r2SCAN+rVV10 run on RbSnAs [P6_3mc, hexagonal] finished: energy above the convex hull = 0.0 meV/atom, atomization energy per atom = 2.94 eV per atom, mass density = 4.68 g/cm3, formation energy per atom including spin-orbit coupling = -0.489 eV per atom
r²SCAN run on CsCoS2 [Immm, orthorhombic], biaxial ε∥ = -1.5%, (100) plane finished: lattice parameter a = 5.411 Å, unit cell dimension b = 7.072 Å, unit-cell edge length c = 11.95 Å, mass density = 3.717 g/cm3, mean distance to the closest neighbouring atom = 2.528 Å, shortest Co–X distance (X in the first shell) = 2.207 Å
r2SCAN+rVV10 run on C4H14Cl4CuN2 [P2_1/c, monoclinic] finished: effective mass mn* for electrons 4° away from the c axis = 5.1 mₑ, electron effective mass along the b axis = 5.1 mₑ, effective mass of conduction electrons along a direction inclined 4° to the reciprocal lattice vector a* = 24 mₑ
r²SCAN run on (101)-oriented NdRh2Ge2 surface [I4/mmm, tetragonal], terminated by a half-occupied layer of Nd, with Rh beneath finished: Nd surface-atom displacement along the outward normal, referenced to the slab center = -0.25 Å
G0W0 with spin-orbit coupling run on In3AlP4 [P-43m, cubic] finished: calculated electronic band gap = 2.15 eV [lab value: In3AlP4 (alloy, P63mc): band gap 2.05 eV (nanostructure, 300 K, cathodoluminescence)]
r2SCAN+rVV10 run on Rb3PaNp2Te6 [C2/m, monoclinic] finished: size of the spin moment per protactinium atom with spin-orbit interaction included = 1.31 μ_B, size of the spin moment per neptunium atom with spin-orbit interaction included = 3.78 μ_B, total spin magnetic moment with spin-orbit coupling = 9.66 μB per formula unit
r²SCAN run on Mg0.125Zn0.875SiN2 [Pna2_1, orthorhombic], random mixed crystal finished: E_form = -1.02 eV per atom
r2SCAN with HSE06 band edges run on SrSi6N8 [Imm2, orthorhombic], substitutional S impurity at the N site, 4c site (0.21, 0, 0.56), most favorable growth conditions for this defect (remark: further charges may be stable) finished: E_f(q = +1, EF = E_VBM) = 0.08 eV